Calculated properties

r2SCAN+rVV10 predicts that C8H22I6N2Sn2 [C2/c, #15] has an energy above hull of 34 meV/atom, a cohesive energy of 3.76 eV/atom, a density of 3.31 g/cm³ and a formation energy with spin-orbit coupling of -0.302 eV/atom.

PBEsol+DMFT gives Pb2FeTaO6 [P4/mmm] (-3.6% biaxial strain in the (110) plane) (remark: not the ground state) a largest lasting moment of a d shell in the paramagnet of 4.619 μB and a largest instantaneous moment of a d shell of 4.653 μB.

r2SCAN+rVV10 with HSE06 band edges predicts that monolayer GeS on IrTe2 (remark: this method failed a lab check: a barrier's change between two contacts, against spectra) has an electron barrier of 1.671 eV and a hole barrier of 0.728 eV.

r2SCAN predicts that Nd6CdSi2S14 [P3, #143] (remark: 4f levels left out) has an energy above hull of 0.0 meV/atom and a density of 4.72 g/cm³.

r2SCAN gives VPd14Pt [P4/mmm, #123] a sizes of spin moments (with spin-orbit coupling, V) of 1.67 μB, a sizes of spin moments (with spin-orbit coupling, Pd) of 0.21 μB, a sizes of spin moments (with spin-orbit coupling, Pt) of 0.21 μB and a net spin moment (with spin-orbit coupling) of 1.09 μB per formula unit.

r2SCAN predicts that Mg2Ni2Ge [Immm, #71] has a quadrupole coupling size (Ni) of 16.4 MHz, a highest NQR line (Ni) of 8.42 MHz, a field gradient Vzz (Ge) of 16.5 ×10²¹ V/m², a field gradient's asymmetry (Ge) of 0.71, a quadrupole coupling size (Ge) of 78.3 MHz and a highest NQR line (Ge) of 12.5 MHz.

r2SCAN gives MgNi7Sb2 [I4/mmm] a net spin moment (with spin-orbit coupling) of 1.00 μB per formula unit.

r2SCAN+rVV10 shifted to the HSE06 gap gives Rb2PtI2Br4 [I4/mmm, #139] a refractive index at 589 nm (across c) of 2.50 and a refractive index at 589 nm (along c) of 3.02.

r2SCAN gives Na2GdYO4 [I-4m2, #119] an energy above hull of 2 meV/atom, a cohesive energy of 5.71 eV/atom and a density of 5.34 g/cm³.

r2SCAN predicts that ScZrB4 [Immm, #71] has an elastic constant (C44) of 226 GPa, an elastic constant (C55) of 227 GPa and an elastic constant (C66) of 252 GPa.

r2SCAN gives CaScAg6 [C2/m, #12] a mean Bader charge (Ca) of 1.37 e, a mean Bader charge (Sc) of 1.59 e and a mean Bader charge (Ag) of -0.49 e.

r2SCAN+rVV10 gives the (211) surface of A15 Nb3Al [Pm-3n] a surface energy of 2.37 J/m².

r2SCAN gives Ag2ScInO4 [P-3m1, #164] a distance to the next valence band of 0.00 eV.

r2SCAN gives LaZr2Ga2 [I4/mmm] a mean interband ε2 from 800 to 2500 nm of 24.

PBEsol predicts that AlGaTe3 [Cc, #9] (ε_biax = -2% in the (100) plane) has an energy relative to the unstrained cell of 5.544 meV/atom and a mean in-plane stress, positive in tension of -1.534 GPa.

r2SCAN + SOC gives p-type transport in Ca5SnTe6 [C2/m, #12] a Seebeck coefficient at 300 K (doping 1e+18 per cm³) of 636 μV/K, a Seebeck coefficient at 300 K (doping 1e+19 per cm³) of 439 μV/K, a Seebeck coefficient at 300 K (doping 1e+20 per cm³) of 250 μV/K and a Seebeck coefficient at 300 K (doping 1e+21 per cm³) of 92 μV/K.

r2SCAN+rVV10 gives BaAuAs2 [Cmcm] an electrons per atom (filled shells, As 4p) of 4.0 and a band centre from the Fermi level (filled shells, As 4p) of -3.13 eV.

r2SCAN+rVV10 predicts that the ZrPd2 (001) surface [Immm, #71] has a surface energy of 2.03 J/m².

r2SCAN+U predicts that CuTi3Sn2(PO4)6 [P1, #1] has an elastic constant (C45) of -18.0 GPa, an elastic constant (C46) of 13.6 GPa and an elastic constant (C56) of 1.9 GPa.

r2SCAN+rVV10 gives K2Pa2PuSe6 [C2/m, #12] an electrons per atom (filled shells, K 3p) of 6.0, a band centre from the Fermi level (filled shells, K 3p) of -15.25 eV, an electrons per atom (filled shells, Pa 6d) of 2.3, an electrons per atom (filled shells, Pa 5f) of 1.8, a band centre from the Fermi level (filled shells, Pa 5f) of -1.36 eV and an electrons per atom (filled shells, Pu 6d) of 1.8.

a model fitted to full electron-phonon transport (PBEsol, on bands fitted to HSE06's) predicts that ordered Sr0.2Ca0.8O [I4/m, #87] (carriers: electrons) has a best power factor with electrons, as a mean over directions, by a model fitted to full matrix elements of 8.7 μW/(cm K²).

r2SCAN+U gives BiMnInO6 [P-31c] (at 300 K) a frequency below which heat is carried in 100 nm grains (50%) of 80 cm-1 and a frequency below which heat is carried in 100 nm grains (90%) of 234 cm-1.

r2SCAN predicts that PrFe2Si2 [I4/mmm, #139] (remark: doubtful: it relaxed to a cell whose proportions differ from the given one's by over 8%) has a volume of 16.4 Å³ per atom. In the lab, it shows a volume of 16.21 Å³/atom (diffraction).

HSE06 gives a Tl vacancy (V_Tl) in TlPt2Se3 [P-3m1, #164] a transition level above valence band (0/-1) of 0.01 eV and a transition level below conduction band (0/-1) of 0.98 eV.

r2SCAN+rVV10 predicts that GdS2Br2 [P-1, #2] has a hole density of states mass of 21 m_e, an effective density of valence states at 300 K of 2.4e+21 per cm³ and a distance to the next valence band of its spin of 0.40 eV.

an estimate of Ce³⁺'s light (r2SCAN+U ΔSCF and a learned potential's force constants) predicts that CsBaI3 [Pnma, #62] has an estimated Stokes shift of Ce³⁺ of 0.11 eV and an estimated width of each of Ce³⁺'s two emission bands at 300 K of 128 meV.

r2SCAN with HSE06 band edges predicts that K incorporated on the Ba sublattice (K_Ba) in BaBiBS4 [C2/m, #12] (growth conditions giving the lowest defect formation energy) (remark: further charges may be stable) has a formation energy with Fermi level in mid gap of -0.10 eV.

r2SCAN+U+rVV10 gives K2CuMnBr6 [I4/m, #87] a mean Bader charge (K) of 0.87 e, a mean Bader charge (Cu) of 0.82 e, a mean Bader charge (Mn) of 1.36 e and a mean Bader charge (Br) of -0.65 e.

PBEsol predicts that GaAl2P3 [P3m1] has a lowest optical phonon at the zone centre (negative if imaginary) of 79.83 cm⁻¹, a mean lattice thermal conductivity at 300 K of 44.38 W/(m K), a lattice thermal conductivity across the c axis at 300 K of 49.91 W/(m K), a lattice thermal conductivity along the c axis at 300 K of 33.30 W/(m K) and a mean lattice thermal conductivity at 300 K with a single isotope of each element of 45.38 W/(m K).

r2SCAN predicts that Ag3(SO4)F [P-43m, #215] has a bulk modulus of 74 GPa.

r2SCAN+U gives Sr2VMoO6 [Cmme, #67] a mean Bader charge (Sr) of 1.63 e, a mean Bader charge (V) of 2.18 e, a mean Bader charge (Mo) of 2.38 e and a mean Bader charge (O) of -1.30 e.

r2SCAN gives SrNp2F12 [I4/mcm, #140] a rms displacement along one axis at 0 K (Sr) of 0.041 Å, a rms displacement along one axis at 0 K (Np) of 0.032 Å and a rms displacement along one axis at 0 K (F) of 0.071 Å.